Computed values

Sr2FeTeO6 in P-1 was studied in r2SCAN+U (remark: has imaginary modes; without LO-TO splitting), where its highest phonon wavenumber at q = 0 (without LO–TO splitting) equals 717 1/cm. Measurements on Sr2FeTeO6 (C2/m) find a highest zone-centre phonon of 745 cm⁻¹ (powder, Raman).

BaDyIO6 in P312 was studied in r²SCAN, where its average partial charge on barium by Bader partitioning equals 1.71 e, its average partial charge on dysprosium by Bader partitioning equals 2.22 e, its average partial charge on iodine by Bader partitioning equals 3.64 e and its average partial charge on oxygen by Bader partitioning equals -1.26 e.

Within rev-vdW-DF2, Cd4BiTeSBr in I-4m2 (constrained to the Ca4BiTeSBr lattice) is found to have a density of states within about 0.2 eV of the Fermi energy of 0.432 states/eV per atom.

Ti2Rh9Pd in P4/mmm was studied in r²SCAN, where its 11 component of the elastic stiffness tensor in Voigt notation equals 366 GPa, its 12 component of the elastic stiffness tensor in Voigt notation equals 195 GPa, its 13 component of the elastic stiffness tensor in Voigt notation equals 192 GPa, its 33 component of the elastic stiffness tensor in Voigt notation equals 374 GPa, its 44 component of the elastic stiffness tensor in Voigt notation equals 167 GPa and its 66 component of the elastic stiffness tensor in Voigt notation equals 175 GPa.

Within HSE06 + SOC, n-type carriers in B2AsP in I-42d is found to have a highest power factor normalised by the relaxation time at 300 K of 17 ×10¹⁰ W/(m K² s), a highest power factor normalised by the relaxation time at 600 K of 45 ×10¹⁰ W/(m K² s) and a highest power factor normalised by the relaxation time at 900 K of 83 ×10¹⁰ W/(m K² s).

C10H15ClCuN2O2S in P-1 was studied in r2SCAN+rVV10, where its main component Vzz of the EFG tensor at Cu equals -8.25 ×10²¹ V/m², its EFG asymmetry parameter η at the Cu site equals 0.02, its Cu NQCC (absolute value) equals 43.9 MHz, its frequency of the uppermost Cu NQR line equals 21.9 MHz, its main component Vzz of the EFG tensor at S equals -19.3 ×10²¹ V/m² and its EFG asymmetry parameter η at the S site equals 0.80.

Within PBEsol+U, GdAuOSe in P4/nmm is found to have a volume of 18.0 Å³/atom.

Within r²SCAN, Rb2SnF6 in P-3m1 is found to have an E_f of -3.00 eV atom⁻¹.

BaY2AgAu2In3 in Amm2 was studied in r²SCAN, where its E_f equals -0.65 eV atom⁻¹.

Within r²SCAN, Sr3Au3In8 in Immm is found to have a number of 5d electrons per gold atom in filled states of 9.7, an Au 5d-band center vs. EF (occupied states) of -4.93 eV, a number of 5s electrons per indium atom in filled states of 1.2, an In 5s-band center vs. EF (occupied states) of -5.80 eV, a number of 5p electrons per indium atom in filled states of 2.4 and an In 5p-band center vs. EF (occupied states) of -2.90 eV.

Sr2NdCu2NbO8 in I4/mcm was studied in r2SCAN+U, where its net magnetisation without the 4f contribution equals 0.00 μB per formula unit.

Within r²SCAN, Zr4MoIn3 in P4/mmm is found to have a reflectivity (450 nm) of 52 %, a reflectivity (550 nm) of 53 %, a reflectivity (633 nm) of 53 % and a reflectivity (650 nm) of 53 %.